DFT results

1. NaLiCaI4 in Pnma, No. 62: an estimate of Ce³⁺'s light (r2SCAN+U ΔSCF and a learned potential's force constants) estimated Stokes shift of the Ce³⁺ emission 0.11 eV, estimated FWHM of each of the two Ce³⁺ emission bands at 300 K 126 meV
2. fersmite (calcium metaniobate): r2SCAN volume per atom 12.6 Å³/atom [expt.: volume = 12.41 Å³/atom (diffraction)]
3. SrIn6Sn2 in P-3m1, No. 164: r2SCAN nearest-neighbour In–Sn distance 2.99 angstrom, closest In–In contact distance 3.00 angstrom, nearest-neighbour Sr–In distance 3.45 angstrom
4. rhombohedral LaGaO3 in R-3c, Y substituting for La, 1 in 6: PBEsol lattice parameter a 5.506 angstrom, c-axis lattice parameter 13.21 angstrom, mean dopant–neighbour distance over the 3 closest atoms 2.249 angstrom, volumetric strain based on volume per atom -1.059 %